DFT results

At the DFT-r2SCAN level, ThMnPN (#129) shows a Mn-projected spin moment magnitude from a calculation with spin-orbit coupling of 3.70 μB.
According to DFT-r2SCAN, Mn$_2$Fe$_5$Al (#123) has a magnetic moment per atom of 1.36 Bohr magnetons per atom.
According to DFT-r2SCAN, LaCo$_2$Ga$_5$ (#71) has a magnetic moment per atom of 0.00 Bohr magnetons per atom.
According to DFT-HSE06, a (101)-oriented surface of α-PbAlO(BO$_3$) (O termination above B, Pb, 2 O, Pb and O, from the bulk band edges) has an E$_{vac}$ − E$_{CBM}$ of 3.19 eV.
At the DFT-r2SCAN level, amorphous Co73Nb16Si11 (remark: a learned potential made the glass) shows a constant-volume specific heat (harmonic approximation, 100 K) of 0.220 J g⁻¹ K⁻¹, a constant-volume specific heat (harmonic approximation, 150 K) of 0.298 J g⁻¹ K⁻¹, a constant-volume specific heat (harmonic approximation, 200 K) of 0.338 J g⁻¹ K⁻¹, a constant-volume specific heat (harmonic approximation, 250 K) of 0.361 J g⁻¹ K⁻¹, a constant-volume specific heat (harmonic approximation, 300 K) of 0.374 J g⁻¹ K⁻¹ and a constant-volume specific heat (harmonic approximation, 400 K) of 0.389 J g⁻¹ K⁻¹.
At the DFT-r2SCAN level, Zr2Co2Ag (Immm) shows an a of 4.261 Å, a b lattice parameter of 5.278 Å, a lattice constant c of 7.362 Å, a density ρ of 8.189 g/cm³, an avg. NN distance r$_{NN}$ of 2.450 Å and a shortest Ag–X distance (X in the first shell) of 2.634 Å.
In the lab, undoped AgAlSe2 (I-42d) shows a band gap of 2.55 eV. At the BLYP level, Si on the Al site in silver aluminum selenide (AgAlSe$_2$) (#84) (1 in 8) shows a calculated largest spacing between adjacent energy levels near the Fermi level of 1.778 eV and a calculated energy gap between occupied and unoccupied states of 0.131 eV.
According to DFT (LDA), MgNiO$_2$ (#123) (remark: doubtful) has an E$_f$ of -1.91 eV atom⁻¹.
According to r²SCAN+U+rVV10, hohmannite (Fe$_2$O(SO$_4$)$_2$·8H$_2$O) has a compression modulus of 36 GPa.
At the DFT-HSE06 level, In 3d5/2 in CuAu-ordered In$_{0.5}$Ga$_{0.5}$P shows a core-level binding energy referenced to the VBM of 441.13 eV.
According to r²SCAN+rVV10, AgSe$_2$O$_5$ (#15) (at 300 K) has a phonon frequency at which cumulative κ$_{lat}$ reaches 50% of the total of 38 cm⁻¹ and a phonon frequency at which cumulative κ$_{lat}$ reaches 90% of the total of 194 cm⁻¹.
According to OFR2, Sc$_3$CoPt$_2$ (#123) (+1.5% biaxial strain in the (001) plane) has a calculated band gap of 0.00 eV.
At the DFT-r2SCAN level, Ni$_3$Pt$_4$ (#146) shows a modulus of elasticity in shear of 68 GPa.
At the an estimate of Ce³⁺'s light (r²SCAN+U ΔSCF and a learned potential's force constants, scaled to measurement) level, YAlBr$_6$ (#2) shows an est. Ce(III) 5d-to-4f transition energy in emission of 3.13 eV.
At the DFT-r2SCAN level, a Mo$_2$Si(100) slab (#140) (Mo termination above Si) shows a γ$_{surf}$ of 2.98 J/m2.
At the DFT-r2SCAN level, LaPd4Ge (Cmmm) shows an imaginary part of the dielectric constant due to interband transitions at 3 eV of 11 and an imaginary part of the dielectric constant due to interband transitions at 5 eV of 6.6.
Measurements on Fe3O2(BO3) (Pbam) find a density of 4.7 g/cm³ (paigeite). At the r²SCAN+U level, iron ludwigite (Fe$_3$O$_2$(BO$_3$)) (#55) shows a hull distance of 0.0 meV per atom and a density ρ of 4.76 g/cm³.
According to DFT-r2SCAN, MnB$_3$ (#187) has a magnetic moment per atom of 0.00 Bohr magnetons per atom.
According to DFT-r2SCAN, Hg 4f in cinnabar-type mercury selenide (#154) (reference: mercury, in space group 166) has a core-level binding energy referenced to the VBM of 99.71 eV, a core-level binding energy shift of -0.19 eV, an initial-state component of the XPS chemical shift of -0.76 eV and a screening contribution to the core-level shift of 0.56 eV.
At the r²SCAN+SOC level, n-type conduction in BaLa$_2$Ti$_3$O$_{10}$ (#63) shows a Seebeck coefficient (1e+18 cm⁻³ doping, 600 K) of -541 uV/K, a Seebeck coefficient (1e+19 cm⁻³ doping, 600 K) of -343 uV/K, a Seebeck coefficient (1e+20 cm⁻³ doping, 600 K) of -147 uV/K and a Seebeck coefficient (1e+21 cm⁻³ doping, 600 K) of -55 uV/K.
At the DFT-r2SCAN level, thortveitite-type scandium pyrogermanate shows a Fröhlich polaron constant α of conduction electrons of 8.17 and an averaged LO-phonon energy E$_{LO}$ of 42 meV.
According to DFT-HSE06, α-zinc metaphosphate has a calculated smallest direct gap of 7.13 eV and a calculated E$_g$ (with SOC) of 7.08 eV.
At the DFT-PBEsol level, ZnAlBO$_4$ (#62) shows an average volume per atom of 8.8 Å^3/atom.
At the HISS level, ScRhNiZn (F-43m) shows a minimum optical phonon frequency ω$_{min}$ at the Γ point (imaginary modes negative) of 172.4 cm⁻¹.
At the DFT-r2SCAN level, Sc3HfZr2 (Pmmn) shows a nearest-neighbour Sc–Zr distance of 3.11 Å and a nearest-neighbour Sc–Hf distance of 3.13 Å.
According to DFT-r2SCAN, RbOs$_2$O$_6$ β-pyrochlore has a modulus of elasticity in shear of 85.0 GPa, a modulus of elasticity in tension of 211 GPa, a negative ratio of transverse to axial strain of 0.24, a density ρ of 7.22 g/cm³, an incompressibility K of 137 GPa and an A^U of 0.08.
At the DFT-r2SCAN level, Y2RuZn (P4/mmm) shows an unscreened plasma energy of the conduction electrons of 5.22 eV, a position of the lowest plasmon resonance of 13.03 eV, a solar-weighted absorptance of an optically thick sample of 44 %, a light transmittance τ$_v$ of a 10 nm layer of 29 %, a width of the hyperbolic frequency range of 0.00 eV and an average interband contribution to Im(ε) in the 800–2500 nm range of 17.
According to r²SCAN+rVV10 with HSE06 band edges, Cs vacancy in CsTbZnSe3 (Cmcm) (in the growth that favours it most) (remark: further charges may be stable) has an E$_f$(q = 0, E$_F$ = E$_{VBM}$) of 1.52 eV and an E$_f$(q = -1, E$_F$ = E$_{VBM}$) of 1.79 eV.
According to SevenNet-0 (machine-learned potential), W$_3$As$_4$ (#139) (remark: doubtful: it relaxed to a cell whose proportions differ from the given one's by over 8%; without LO-TO splitting) has a highest optical phonon frequency at Γ of 227 cm⁻¹.
At the DFT-r2SCAN level, WMo$_2$Cr (#99) shows a main component V$_{zz}$ of the EFG tensor at W of -0.76 ×10²¹ V/m², a η$_Q$(W) of 0.00, a main component V$_{zz}$ of the EFG tensor at Cr of -1.31 ×10²¹ V/m², a η$_Q$(Cr) of 0.00, an absolute value of the nuclear quadrupole coupling constant of chromium of 4.76 MHz and a highest NQR transition frequency for Cr of 2.38 MHz.
At the DFT-r2SCAN level, Sc$_9$MgZr$_2$ (#123) shows a 3d-projected electron count per Sc site in the occupied bands of 1.8, an occupied Sc 3d band centre relative to E$_F$ of -0.91 eV, a 4d-projected electron count per Zr site in the occupied bands of 3.4 and an occupied Zr 4d band centre relative to E$_F$ of -0.93 eV.
At the DFT-HSE06 level, O vacancy in amorphous Al2SiO5 (mean over sites) (remark: this method missed its lab check; a learned potential made the glass; HSE06 spreads holes too much in silica) shows an unrelaxed charge transition level from E$_{VBM}$, -2 → -1 in the -2 geometry of 3.31 eV and an E$_C$ − E$_t$, vertical transition -2 → -1 of 2.43 eV.